Calculated properties

[TASK] ordered Sc0.25Ga0.25Al0.5N (#65): directionally averaged hole effective mass (harmonic mean) = 0.601 mₑ
[r2SCAN] Mg2La contact to Cd2SeTe (001): interfacial energy per unit area (γ_int) = -2.10 J/m^2
[r2SCAN] Au4CuGe (#12): unscreened Drude ħω_p = 6.11 eV, lowest of the three principal unscreened plasma energies = 4.47 eV, −Re(ε)/Im(ε) at a wavelength of 633 nm = 0.59, percentage of solar radiation absorbed by an opaque slab = 31 %, visible transmittance T_vis at a film thickness of 10 nm = 23 %, hyperbolic bandwidth = 0.00 eV
[r2SCAN+rVV10] Fdd2 Ag2O3(010) on Fm-3m K2Pt(111): ideal work of separation (W_sep) = 1.19 J/m^2, d_min (film–substrate) = 2.50 Å, interface dipole = 3.59 eV
[r2SCAN] LiVO2F2 (P21/m): E_hull = 21 meV/atom, E_coh = 5.11 eV atom⁻¹, ρ = 3.24 g/cm^3
[rev-vdW-DF2] AlCl3 (#148), at the lattice parameters of CoCl3: Voigt–Reuss–Hill shear modulus = 21.31 GPa, Hill Young's modulus EH = 54.76 GPa, stiffness matrix element C11 = 106.9 GPa, stiffness matrix element C12 = 37.15 GPa, stiffness matrix element C13 = 14.18 GPa
[r2SCAN+rVV10] Bi2Ag2Ba (#139): EFG Vzz (Ba) = 0.58 ×10²¹ V/m², EFG asymmetry parameter η at the Ba site = 0.00, absolute value of eQV_zz/h at the barium nucleus = 3.31 MHz, highest pure quadrupole resonance frequency of barium = 1.66 MHz, EFG Vzz (Ag) = -1.14 ×10²¹ V/m², EFG asymmetry parameter η at the Ag site = 0.00
[r2SCAN+U] Cr3Co3Te2O16 (#8): C44 = 71.3 GPa, C55 = 77.4 GPa, C66 = 81.6 GPa, C15 = -7.1 GPa, C25 = -7.4 GPa, C35 = 0.6 GPa
[r2SCAN+rVV10 with HSE06 band edges] CaF2 (111) (Fm-3m) on top of SrY2O4 (001) (Pnma): valence band offset Ev(CaF2) − Ev(SrY2O4) = -3.28 eV, conduction band offset Ec(CaF2) − Ec(SrY2O4) = 0.912 eV
[evGW0@r2SCAN] ordered MgS0.125Se0.875 (#156), (0001) biaxial strain, ε = -3%: theoretical direct band gap = 4.444 eV
[PET-OMAD-S (machine-learned potential)] calcite-type LuBO3: atomic volume = 11.6 Å3/atom; vs lab value: volume = 11.31 Å³/atom (diffraction)
[optB88-vdW] Al3InBSb5 (#160): N(E) within ~0.2 eV of EF = 0.046 states/eV per atom
[rev-vdW-DF2] NbSe5 (C2/m): heat of formation = -0.42 eV atom⁻¹
[r2SCAN] Pd2P (#225): heat of formation = -0.43 eV atom⁻¹
[HSE06] In2Bi6N (#225): theoretical band-gap energy = 0.00 eV
[PBEsol] Au3Sc5 (#123): heat of formation = -0.59 eV atom⁻¹
[PBEsol] Cu3Ti2 (#129), (111) face: surface energy per unit area = 2.10 J/m^2
[r2SCAN] PtCu2Y2Sr2BaO10 (#8): hole mass along the b-axis = 3.2 mₑ, effective hole mass along a direction 6° from the a axis = 5.6 mₑ, hole eff. mass (6° from ab-plane normal) = 48 mₑ
[rVV10] SnMo3S7Te (#156): theoretical band-gap energy = 0.00 eV
[r2SCAN] Ti2Zn2SrO7 (#44): highest polar longitudinal optical phonon frequency = 816 1/cm
[r2SCAN+rVV10] MnPS3 (#162): EFG Vzz (Mn) = -1.29 ×10²¹ V/m², EFG asymmetry parameter η at the Mn site = 0.00, absolute value of eQV_zz/h at the manganese nucleus = 10.3 MHz, highest pure quadrupole resonance frequency of manganese = 3.08 MHz, EFG Vzz (P) = -1.06 ×10²¹ V/m², EFG asymmetry parameter η at the P site = 0.00
[HSE06] wurtzite-stannite MgCu2SiS4: theoretical minimum direct band gap = 3.07 eV, theoretical SOC-corrected band gap = 3.06 eV; vs lab value: band gap = 3.2 eV (powder, UV/Vis/NIR diffuse reflectance)
[r2SCAN+U] PuNiBaO6 (#15): avg. Bader charge (Ba) = 1.70 e, avg. Bader charge (Ni) = 1.46 e, avg. Bader charge (Pu) = 2.74 e, avg. Bader charge (O) = -0.98 e
[r2SCAN with HSE06 band edges] ZrO2 (Pca21), O vacancy, site 4a at 0.13 0.43 0.36 (remark: further charges may be stable): emission bandwidth at 300 K for hole capture by a center of charge +1 = 0.60 eV